[DFT (LDA)] 3C-silicon carbide [No. 216], under uniaxial strain of +2.4% in the [110] direction: V/N = 10 A^3/atom; vs measured: unstrained SiC (F-43m): volume = 10.35 Å³/atom (diffraction)
[DFT-r2SCAN] ordered Hg0.5Cd0.5S [No. 156]: net magnetic moment μ = 0.0 Bohr magnetons per atom
[DFT-r2SCAN] hcp scandium, under uniaxial strain of -4.5% in the [0001] direction: V/N = 24 A^3/atom; vs measured: unstrained Sc (P63/mmc): volume = 24.97 Å³/atom (diffraction)
[DFT-r2SCAN] barium molybdate (BaMoO4) [No. 141] (remark: without LO-TO splitting): highest phonon wavenumber at q = 0 (without LO–TO splitting) = 924 cm-1; vs measured: BaMoO4 (I41/a): highest zone-centre phonon = 892 cm⁻¹ (spontaneous Raman)